Calculated properties

| Formula | Symmetry | Method | Total magnetic moment per atom [Bohr magnetons per atom] | measured |
|---|---|---|---|---|
| rhombohedral Zr4C2NH | No. 166 | r²SCAN+rVV10 | 0.07 | - |
| tetragonal KCrSe2 | No. 122 | DFT-r2SCAN | 0.75 | KCrSe2 (R-3m): saturation moment per atom 0.6825 μB (in a saturating field, 2 K, vibrating-sample magnetometry) |
| NaInS2 | R-3m | DFT-HSE06 | 0.00 | - |
| LaYCu6S8 | Cm | DFT-r2SCAN | 0.00 | - |
| monoclinic Cs2Rb2IrO4 | No. 12 | DFT-r2SCAN | 0.00 | - |
| tetragonal PtIn8Bi2 | No. 123 | DFT-r2SCAN | 0.00 | - |
| tetragonal YSbTe | No. 139 | DFT-PBEsol | 0.00 | - |
| tetragonal NbTc | No. 129 | DFT-r2SCAN | 0.00 | - |